(110) Ru₃CoNiAl₅ surface (space group P4mm, tetragonal), 6.3 Å thin film
functional: BEEF-vdW
work function: 4.96 eV

ordered Hf₀.₂₅Zr₀.₇₅S₂ (space group P2/m, monoclinic), 2D sheet, 1-layer
functional: r2SCAN+D3(BJ)
cleavage energy: 0.34 J/m²

Rb3Cr(O2)4 (space group I-42m)
functional: DFT-r2SCAN
mean Bader charge (Rb): 0.89 e
mean Bader charge (Cr): 2.05 e
mean Bader charge (O): -0.59 e

tetragonal SrHfO₃ (space group I4/mcm, tetragonal), uniaxial [110] strain of -1.5%
functional: DFT-HSE06
theoretical smallest direct gap: 5.701 eV
energy relative to the unstrained cell: 2.923 meV/atom
uniaxial stress, positive in tension: -4.437 GPa
expt.: SrHfO3 (Pnma): band gap 6.1 eV (film, spectroscopic ellipsometry)

orthorhombic CsPbBr₃
functional: revPBE+D3
formation energy: -1.32 eV per atom

anatase TiO2 (space group I41/amd), interstitial Ag, in the growth that favours it most
functional: r2SCAN with HSE06 band edges
remark: further charges may be stable
formation energy with Fermi level at valence band top (charge +3): -3.48 eV
formation energy with Fermi level at valence band top (charge +2): -1.80 eV
formation energy with Fermi level at valence band top (charge +1): 0.15 eV

α-Mg₄B₂S₆O₂₅
functional: DFT-r2SCAN
gap slope with pressure: 57.2 meV/GPa
theoretical gap slope with log volume: -3.54 eV
theoretical least direct gap slope with log volume: -3.54 eV
hydrostatic bulk modulus: 61.9 GPa

Sc₄Pt₂CuAu (space group R3̄m, rhombohedral)
functional: DFT-r2SCAN
states at the Fermi level: 0.62 per eV per atom

Y₂CuAg (space group Amm2, orthorhombic)
functional: PET-OMat-S (machine-learned potential)
lowest optical phonon at the zone centre (negative if imaginary): 97.51 cm⁻¹

CuCo₂Te₄ (space group I4₁/amd, tetragonal), neutral tellurium antisite on the copper site (Te_Cu), calculated in a cell of 28 atoms
functional: DFT-r2SCAN
mean outward shift of the defect site's first shell of neighbours: 0.281 Å
largest shift of a host atom: 0.390 Å

CsPuF₅ (space group C2/c, monoclinic)
functional: DFT-r2SCAN
theoretical band gap: 1.29 eV

MgCN₂ (space group R3̄m, rhombohedral)
functional: sX-LDA
theoretical smallest direct gap: 5.167 eV

CrSn₂O₅ (space group P1̄, triclinic)
functional: r2SCAN+U
bulk over shear modulus: 2.91
longitudinal sound speed: 6.06 km/s
transverse sound speed: 2.94 km/s
mean sound speed: 3.30 km/s
Debye temperature: 426 K
minimum lattice thermal conductivity: 1.2 W/(m K)

ScAu (space group P21/m)
functional: DFT-r2SCAN
elastic constant (C44): 39.7 GPa
elastic constant (C55): 8.3 GPa
elastic constant (C66): 59.1 GPa
elastic constant (C15): 4.3 GPa
elastic constant (C25): -0.8 GPa
elastic constant (C35): 16.1 GPa

Mg₂CdZnSe₄ (space group R3m, rhombohedral)
functional: DFT-r2SCAN
lowest optical phonon at the zone centre (negative if imaginary): 31.13 cm⁻¹

BaAg₂Au (space group R3̄m, rhombohedral)
functional: DFT-r2SCAN
field gradient Vzz (Ba): -7.00 ×10²¹ V/m²
field gradient's asymmetry (Ba): 0.00
quadrupole coupling size (Ba): 40.0 MHz
highest NQR line (Ba): 20.0 MHz
field gradient Vzz (Ag): 13.5 ×10²¹ V/m²
field gradient's asymmetry (Ag): 0.00